First-principles data

At the r²SCAN+U level, CsNiCr2O8 (P-1) shows a net spin moment of 0.1 Bohr magnetons per atom. According to r²SCAN+rVV10, Cs4Pd (Im-3m, no. 229) has a net spin moment of 0.0 Bohr magnetons per atom. According to DFT-r2SCAN, BaSrTa2O7 (Immm, no. 71) has a net spin moment of 0.0 Bohr magnetons per atom. According to DFT-r2SCAN, NiPd5Pt6 (Immm, no. 71) has a net spin moment of 0.3 Bohr magnetons per atom. At the DFT-r2SCAN level, FeRhGe (P-62m) shows a net spin moment of 1.0 Bohr magnetons per atom. According to DFT-HSE06, LaMoN3 (C2/c, no. 15) has a net spin moment of 0.0 Bohr magnetons per atom. At the DFT-r2SCAN level, CeSn2S4 (Cmcm, no. 63) shows a net spin moment of 0.0 Bohr magnetons per atom. At the r²SCAN+U+rVV10 level, SnTe5 (P2/m, no. 10) shows a net spin moment of 0.0 Bohr magnetons per atom. At the DFT-r2SCAN level, Y8RhGa2 (C2/m) shows a net spin moment of 0.0 Bohr magnetons per atom. According to DFT-r2SCAN, Ba2Sr6Pt (Fm-3m, no. 225) has a net spin moment of 0.0 Bohr magnetons per atom. According to r²SCAN+U, Cr4WO12 (C2/c, no. 15) has a net spin moment of 0.0 Bohr magnetons per atom. At the OFR2 level, BaLaMn2S5 (P4/mmm, no. 123) shows a net spin moment of 1.0 Bohr magnetons per atom. At the DFT-PBEsol level, Sc2Ni3MnGe4 (P-4m2, no. 115) (remark: doubtful) shows a net spin moment of 0.2 Bohr magnetons per atom. At the DFT-r2SCAN level, VFe2Al5 (I4/mmm, no. 139) shows a net spin moment of 0.0 Bohr magnetons per atom. At the DFT-r2SCAN level, Cu2InO4 (I4_1/a, no. 88) shows a net spin moment of 0.0 Bohr magnetons per atom. At the r²SCAN+U+rVV10 level, Rb2NaMnBr6 (Fm-3m, no. 225) shows a net spin moment of 0.4 Bohr magnetons per atom. According to r²SCAN+rVV10, C16H11Cl2CuN3O2 (P-1, no. 2) has a net spin moment of 0.0 Bohr magnetons per atom. According to DFT-r2SCAN, CoRh6Ir5 (Immm, no. 71) has a net spin moment of 0.0 Bohr magnetons per atom. At the MS0 level, W3VSe8 (P-6m2) (+1.6% biaxial strain in the (10-10) plane, other dimensions held) shows a net spin moment of 0.1 Bohr magnetons per atom. According to DFT-PBEsol, CoNb8N9 (P-6m2) has a net spin moment of 0.0 Bohr magnetons per atom. According to SCAN+rVV10, CsCl-type MnRh has a net spin moment of 2.1 Bohr magnetons per atom. According to vdW-DF3-opt2, perovskite YTiO3 (Pnma) has a net spin moment of 0.2 Bohr magnetons per atom. Experimentally, it has a saturation moment per atom of 0.168 μB (orthorhombic GdFeO3-type perovskite, single crystal, 5 K, SQUID magnetometry). At the DFT-r2SCAN level, Ti2Nb2CrN5 (R-3m, no. 166) (R-3m chemical order, 29% hetero-pairs) shows a net spin moment of 0.3 Bohr magnetons per atom. According to r²SCAN+U, Li2Mn2(SO4)3 (C2/c, no. 15) has a net spin moment of 0.0 Bohr magnetons per atom.